At the r²SCAN level, Zr2Sb (I4/mmm) shows a Cv(50 K) of 23.4 J/(mol K), a Cv(100 K) of 51.3 J/(mol K), a Cv(200 K) of 67.5 J/(mol K), a Cv(298 K) of 71.4 J/(mol K), a Cv(600 K) of 73.8 J/(mol K) and a Cv(1000 K) of 74.4 J/(mol K). According to PBEsol+DMFT, the (112̄0) surface plane of TiCrAlC (P6̄m2) (5.8 Å film) has a Sommerfeld coefficient of 6.488 mJ/(mol K²). At the PET-OMAD-S (machine-learned potential) level, ordered Ta₀.₅Nb₀.₅AsP (Cm) shows a lowest Γ-point phonon frequency excluding acoustic modes (imaginary reported as negative) of 130.1 cm^-1, an average linear CTE at 300 K of 6.399 ppm/°C, a mean Gruneisen parameter ⟨γ⟩ (300 K) of 1.189, a heat capacity at 300 K under constant pressure of 68.19 J/(mol K) and a S at 298.15 K of 80.40 J/(mol K). According to PET-OMAD-S (machine-learned potential), BaBe₂N₂ (I4/mcm) has a S at 298.15 K of 88.55 J/(mol K). At the r²SCAN level, AlIr₂O₆ (P321) shows a hull distance of 56 meV per atom, a cohesive energy of 5.39 eV atom⁻¹, a density of states at the Fermi level of 0.44 per eV per atom, a Sommerfeld parameter γ from the bare DOS at EF of 9.27 mJ/(mol K²), a ρ of 9.49 g/cm3 and a SOC-corrected formation energy of -1.542 eV atom⁻¹. According to r²SCAN+rVV10, amorphous La₂O₃–HfO₂ (35.1 mol% La₂O₃, 64.9 mol% HfO₂) (remark: a learned potential made the glass) has a phonon entropy at 300 K of 2.85 k_B per atom and an E_ZPE of 57.7 meV per atom. At the r²SCAN, harmonic, at constant volume level, MgHfTiZnAl4 (Pmm2) shows a Cv (r2SCAN, harmonic, T = 298 K) of 178.4 J/(mol K). According to PBEsol+DMFT, AgIn₂NiBiSb (C2) (at 8 GPa) has a Sommerfeld coefficient of 6.012 mJ/(mol K²). At the r²SCAN level, Ni₃PdGa₃Al (R3) shows a hull distance of 41 meV per atom, a cohesive energy of 4.26 eV atom⁻¹, a density of states at the Fermi level of 0.30 per eV per atom, a Sommerfeld parameter γ from the bare DOS at EF of 5.60 mJ/(mol K²) and a ρ of 8.39 g/cm3. At the r²SCAN level, Nb₂CrRu (Fm3̄m) shows a hull distance of 71 meV per atom, a cohesive energy of 5.80 eV atom⁻¹, a density of states at the Fermi level of 0.38 per eV per atom, a Sommerfeld parameter γ from the bare DOS at EF of 3.56 mJ/(mol K²) and a ρ of 9.23 g/cm3. According to PBEsol+DMFT, the (100) surface plane of SrNbO₃ (I4/mcm) (5.7 Å film) has a Sommerfeld coefficient of 13.960 mJ/(mol K²). According to r²SCAN, Sr₃Rh₄Ge₄ (I4̄3m) has a hull distance of 11 meV per atom, a cohesive energy of 4.67 eV atom⁻¹, a density of states at the Fermi level of 0.42 per eV per atom, a Sommerfeld parameter γ from the bare DOS at EF of 10.9 mJ/(mol K²) and a ρ of 7.00 g/cm3. At the a learned potential, harmonic, at constant volume, without any electrons' part, on a structure that the potential relaxed and DFT didn't level, Al2Ti5N3 (R-3m) shows a lattice specific heat Cv at 298 K (harmonic phonons, ML potential) of 192 J/(mol K). In experiments on AlTaO4 (C2/m), the heat capacity is 97.08 J/(mol K) (polycrystal, 273 K, DSC). According to r²SCAN, quasi-harmonic to first order, at constant pressure, with the electrons' part, if any, AlTaO₄ (I4₁md) has a CP (r²SCAN, T = 300 K) of 106.8 J/(mol K). At the r²SCAN level, CaCuSn (P6̄m2) shows a hull distance of 29 meV per atom, a cohesive energy of 3.55 eV atom⁻¹, a density of states at the Fermi level of 0.26 per eV per atom, a Sommerfeld parameter γ from the bare DOS at EF of 1.86 mJ/(mol K²), a ρ of 5.43 g/cm3 and a SOC-corrected formation energy of -0.472 eV atom⁻¹. According to PBEsol+DMFT, Zr₂RuIn (P4/mmm) (at 16 GPa) has a Sommerfeld coefficient of 7.944 mJ/(mol K²).